Calculated properties

ZnMgSrN2 in P3; r2SCAN meta-GGA; V/N: 13.8 A^3/atom
SnLi4Se4 in Pnma; r2SCAN+rVV10; V/N: 22.6 A^3/atom; vs expt.: volume = 22.50 Å³/atom (173 K, diffraction)
Nb5Ga3 in I4/mcm; r2SCAN meta-GGA; V/N: 16.9 A^3/atom; vs expt.: volume = 16.78 Å³/atom (diffraction)
Rb2NaFeBr6 in Fm-3m; vdW-DF2 (remark: not the ground state); V/N: 33.6 A^3/atom
Al2PBi in R-3m; r2SCAN+D4; V/N: 20.5 A^3/atom
AlZnNaF6 in P-31c; r2SCAN meta-GGA; V/N: 12.0 A^3/atom
In23PtSc8 in P4/mmm; r2SCAN meta-GGA; V/N: 22.1 A^3/atom
PbTa2 in I4/mmm, -1.2% biaxial strain in the (110) plane; GGA-PBEsol; V/N: 19.1 A^3/atom
MoAg2CsBr8 in P-1; r2SCAN+U+rVV10; V/N: 32.1 A^3/atom
Ga3AlAu4Zr4 in P-43m; r2SCAN meta-GGA; V/N: 20.6 A^3/atom
C6H5IN2 in P-1, at 4 GPa; rVV10; V/N: 10.6 A^3/atom
Co4PtAl3 in P4mm; PET-OMat-S (machine-learned potential); V/N: 12.7 A^3/atom